First-principles data

compound	symmetry	case	experiment	method	remark	result
TiSnPtS6	R3	+2.4% biaxial strain in the (0001) plane	-	HSE06+D3(BJ)	-	computed Eg 0.8 eV
Rb2CoMnS4	Fddd	-	-	r²SCAN + spin-orbit coupling	-	m_orb(Co) for M ∥ c 0.064 μB
BaNb4O5F	P4/mmm	-	-	r2SCAN meta-GGA	-	occupation n_5p per Ba atom 5.9; barycentre of the filled part of the Ba 5p band referenced to the Fermi energy -14.56 eV; occupation n_4d per Nb atom 3.5; barycentre of the filled part of the Nb 4d band referenced to the Fermi energy -3.63 eV; occupation n_2p per O atom 4.9; barycentre of the filled part of the O 2p band referenced to the Fermi energy -6.23 eV
RbC8	Fddd	holes	-	r²SCAN + spin-orbit coupling	The undoped crystal's own electrons and holes change the coefficient by 10 μV/K or more up to 10²¹ per cm³ at 300 K, up to 10²¹ at 600 K and up to 10²¹ at 900 K, and the second set's often at heavier doping and lower temperature too. Those values, of which some even have their sign reversed, hang on the overlap, and on giving electrons and holes the same relaxation time. r2SCAN can close a real gap. HSE06 gives these bands no gap	Seebeck coefficient (1e+18 cm⁻³ doping, 600 K) -14 uV/K; Seebeck coefficient (1e+19 cm⁻³ doping, 600 K) -14 uV/K; Seebeck coefficient (1e+20 cm⁻³ doping, 600 K) -14 uV/K; Seebeck coefficient (1e+21 cm⁻³ doping, 600 K) -16 uV/K
ZrSiO4(100)/Ca3AsN(110) heterojunction	-	-	-	r²SCAN+rVV10 with HSE06 band edges	-	valence band offset (ZrSiO4 relative to Ca3AsN) -5.42 eV; conduction band offset (ZrSiO4 relative to Ca3AsN) -0.561 eV
V2RhIr	Amm2	-	-	r2SCAN meta-GGA	-	K0 252 GPa
Cs2RbInAs2 (cesium rubidium indium arsenide)	Ibam	-	-	r²SCAN+rVV10	-	E_hull 0.0 meV atom⁻¹; cohesive energy Ec 2.49 eV atom⁻¹; D_calc 4.54 g cm⁻³
intermetallic Fe2Ni	P-3m1	-	-	PBEsol+DMFT at 600 K with a fixed double counting	-	percentage of magnetic-ion-derived states at the poorer edge of the DMFT gap Eg, reported as 0 if Eg is zero or set by a wide band 0.00 %
intermetallic Ca2CoGa6	P-3m1	-	-	r2SCAN meta-GGA	-	DOS at the Fermi level 0.42 per eV per atom
RbCa2Cl5 (rubidium calcium chloride)	Immm	-	-	r²SCAN+rVV10	-	V/N 26 A^3/atom
HfTi2InB (hafnium titanium indium boride)	P4/mmm	-	-	r2SCAN meta-GGA	-	lattice parameter a 4.353 Å; lattice parameter c 4.535 Å; D_calc 7.725 g cm⁻³; mean nearest-neighbor separation 2.375 Å
NbW5Mo	Fmm2	+0.75% biaxial strain in the (001) plane	-	r2SCAN meta-GGA	-	V/N 16 A^3/atom
intermetallic Zr3CoAu5Al3	Imm2	-	-	HSE06 hybrid DFT	-	density of electronic states g(E) within roughly 0.4 eV on either side of the Fermi level 0.262 states/eV per atom
NbNi4Zn	F-43m	-	-	r2SCAN meta-GGA	-	ε2^inter(3 eV) 16; ε2^inter(5 eV) 8.6
CePu2O6 (cerium plutonium oxide)	P-3m1	-	-	r2SCAN meta-GGA	-	valence-band hole effective mass within the ab plane 4.8 m₀; mh* (∥ c) 1.9 m₀
intermetallic Pt4Zn3Al	I4/mmm	(001) surface plane, terminated by a half-occupied layer of Zn over 2 Pt	-	r2SCAN meta-GGA	-	Zn surface-atom displacement along the outward normal, referenced to the slab center -0.29 Å
Na3CeY2O6	C2/m	-	-	HSE06 hybrid DFT	-	computed Eg 3.1 eV
Cu2CdGeTe2.5Se1.5	I-42m	randomly substituted solid solution	-	HSE06 hybrid DFT	-	bandgap to the lowest conduction state at the zone-edge wave vector (0.5, 0.5, 0) 0.87 eV
C2H9N4O4P	Cc	at 3 GPa	-	r²SCAN+D4	-	computed Eg 5.3 eV
NiSbAs	Pmn2_1	-	-	r2SCAN meta-GGA	-	mean Bader basin volume V_Bader of Ni 12.8 Å^3; mean Bader basin volume V_Bader of Sb 22.8 Å^3; mean Bader basin volume V_Bader of As 20.3 Å^3
intermetallic Ba2RhPdGa6	R-3m	-	-	r2SCAN meta-GGA	-	V/N 22 A^3/atom
CaCu2SiS3Se	Cm	-	-	r²SCAN+SOC	-	V/N 20 A^3/atom
K2CsOCl	P4/mmm	-	-	HSE06 hybrid DFT	-	computed lowest direct bandgap 1.74 eV; computed band gap including spin-orbit coupling 1.74 eV
Sm on CdZnTe2(001)	-	-	-	r²SCAN with HSE06 band edges	this method failed a lab check: a barrier's change between two contacts on one III–V crystal; this method failed a lab check: a barrier's change between two nitrides or other such compounds on Si or Ge; 4f levels left out	Schottky barrier Φp 1.34 eV
ZrS3/CdI2 van der Waals heterostructure	-	-	-	r²SCAN+rVV10	-	binding energy Eb 12.5 meV Å⁻²; interlayer distance 3.58 Å; interface dipole (ID) 0.0128 eV
La2InTe	Cmcm	-	-	DFT (PBEsol)	-	lowest q = 0 optical phonon frequency ν_opt (minus sign if imaginary) 32.55 1/cm
Tc2Si (technetium silicide)	Pnma	spin-orbit: if heavy	-	r²SCAN with the coupling to phonons	-	γ (r2SCAN, with SOC correction if any) 9.51 mJ/(mol K²)
intermetallic Y2Pt2Ag	P4/mbm	-	-	r2SCAN meta-GGA	-	reflectance trough wavelength 530 nm; dip reflectance 43 %
BaCaPtSi3 (barium calcium platinum silicide)	Fmmm	-	-	r2SCAN meta-GGA	-	ε2^inter(3 eV) 11; ε2^inter(5 eV) 6.2
KCaAl2F9	C2221	-	-	r2SCAN meta-GGA	-	formation energy from the elements -3.9 eV atom⁻¹
amorphous Al0.8Sc0.2O1.09N0.27 on GaN	-	-	-	r²SCAN with hybrid band edges	a learned potential made the glass	ΔEv (barrier for holes) 0.689 eV
hcp Cd	P63/mmc	-	C11 114.5 GPa (single crystal, 300 K), C12 39.8 GPa (hcp, single crystal), C13 39.9 GPa (single crystal, 300 K), C33 51.4 GPa (hcp, single crystal), C44 18.5 GPa (hcp, single crystal)	r2SCAN meta-GGA	-	elastic constant C11 127 GPa; elastic constant C12 47.5 GPa; elastic constant C13 32.4 GPa; elastic constant C33 38.3 GPa; elastic constant C44 15.9 GPa